Experimental results

Fe3W3C (Fd-3m, Z = 16) by measurement -> volume of the unit cell 1363 Å³
VO (Fm-3m, Z = 4, diffraction) by measurement -> volume of the unit cell 69.93 Å³
LaCo2B2 (I4/mmm, Z = 2, polycrystal, powder X-ray diffraction) by measurement -> volume of the unit cell 132.9 Å³
AgI (F-43m, 8 atoms per cell, diffraction) by measurement -> volume of the unit cell 274.5 Å³
ZnGeP2 (CuFeS2 type, I-42d, 16 atoms per cell) by measurement -> volume of the unit cell 320.5 Å³
CuC6O2N10H8 (P21/c, Z = 2, 293 K, diffraction) by measurement -> volume of the unit cell 514.6 Å³
H9AuC5Br3N (Pnma, 76 atoms per cell, 143 K, diffraction) by measurement -> volume of the unit cell 1136 Å³
Ba2FeMoO6 (double perovskite, Fm-3m, 40 atoms per cell, polycrystal) by measurement -> volume of the unit cell 526.1 Å³
CuAu (P4/mmm, 2 atoms per cell, diffraction) by measurement -> volume of the unit cell 28.77 Å³
KFeF3 (cubic perovskite, Pm-3m, Z = 1, 298 K, X-ray powder diffraction) by measurement -> volume of the unit cell 69.93 Å³
Ga4Bi2O9 (Pbam, Z = 2, diffraction) by measurement -> volume of the unit cell 390.1 Å³
LiH2SNO3 (Pca21, 64 atoms per cell, diffraction) by measurement -> volume of the unit cell 677.3 Å³